- selenium dioxide (SeO2) [No. 33]: vdW-DF-cx cell volume per atom 15.6 Å^3/atom [experiment: SeO2 (P42/mbc): volume 14.65 Å³/atom (173 K, diffraction)]
- Y2Ir6B [Fm-3m]: DFT-r2SCAN elastic constant C11 385 GPa, elastic constant C12 166 GPa, elastic constant C44 132 GPa
- Zn5Se3Te2 [No. 160]: DFT-PBEsol compression modulus 58 GPa
- NaSc3S4 [No. 166]: r²SCAN+rVV10 smallest principal value of ħω_p 0.38 eV, intermediate-to-maximum principal plasma frequency ratio 1, total solar absorptance of a smooth, flat surface 52 %, luminous transmittance in daylight (10 nm film) 88 %, localised surface plasmon Q factor (−ε1/ε2) for 633 nm light 0.00, 633 nm reflectivity 18 %